Simulation summary

La<sub>2</sub>PS (Pmmn) was studied in r2SCAN+rVV10, where its R(450 nm) equals 27 %, its R(550 nm) equals 22 %, its R(633 nm) equals 14 % and its R(650 nm) equals 12 %.
Within PET-MAD, on structures that it relaxed and DFT didn't, the Mg<sub>2</sub>CrV<sub>6</sub>O<sub>12</sub> (010) surface (Cc) (remark: on the second side of (010), next to Cr and V) is found to have a dissociative adsorption barrier of gas-phase H<sub>2</sub> (MLIP, on MLIP-relaxed structures) of 0.29 eV, an activation energy for H<sub>2</sub>* dissociation (ML potential energies and geometries) of 1.30 eV, a transition-state energy E<sub>TS</sub> for dissociative adsorption of H<sub>2</sub> (ML force field for both relaxation and energies) of 0.29 eV and a co-adsorption energy of neighbouring H<sub>2</sub> fragments from a machine-learning interatomic potential at its own optimised geometries of -0.43 eV.
Within r²SCAN, Y<sub>3</sub>RuO<sub>7</sub> (Amm2) is found to have a convex hull distance ΔE<sub>hull</sub> of 0.0 meV atom⁻¹, an E<sub>coh</sub> per atom of 6.55 eV per atom and a mass density of 5.68 g cm⁻³.
Within r2SCAN+U, BiFeO3 (C2/m) is found to have a max. atomic-sphere spin moment m<sub>s</sub> of 3.94 Bohr magnetons, a splitting between spin-up and spin-down bands averaged over the top 1 eV of filled states of 0.036 eV, a splitting between spin-up and spin-down bands averaged over the bottom 1 eV of empty states of 0.016 eV and an energy difference E<sub>non</sub>-AM − E<sub>AM</sub> between the most stable non-altermagnetic and altermagnetic orders of 44 meV per magnetic atom. Measurements on BiFeO3 (rhombohedrally distorted perovskite, R3c) find an ordered moment of 4.11 μB (single crystal, for Fe).
Within r2SCAN+rVV10, Ag<sub>2</sub>PTeSe<sub>4</sub> (P1) is found to have a C<sub>45</sub> of -3.4 GPa, a C<sub>46</sub> of 0.2 GPa and a C<sub>56</sub> of -1.4 GPa.
Within r²SCAN, Nb2VW8 (C2/m) is found to have a mean Bader charge on niobium atoms of 0.63 e, a mean Bader charge on vanadium atoms of 0.84 e and a mean Bader charge on tungsten atoms of -0.26 e.
Within r2SCAN+rVV10, K2TlSmI6 (R3) (remark: 4f levels left out) is found to have a convex hull distance ΔE<sub>hull</sub> of 53 meV atom⁻¹, a mass density of 4.28 g cm⁻³ and a ΔH<sub>f</sub> (incl. SOC) of -1.416 eV per atom.
Ni<sub>2</sub>Ga<sub>2</sub>Ge (P-3m1) was studied in PBEsol, where its ρλ perpendicular to the c-axis equals 12.73 10⁻¹⁶ Ω m², its c-axis resistivity scaling figure of merit (ρ<sub>0λ</sub>) equals 24.77 10⁻¹⁶ Ω m², its Poisson's ratio (Hill) equals 0.301, its isotropic aggregate V<sub>P</sub> equals 5.253 km s⁻¹, its isotropic aggregate V<sub>S</sub> equals 2.805 km s⁻¹ and its elastic Debye temperature θ<sub>D</sub> equals 390.5 K.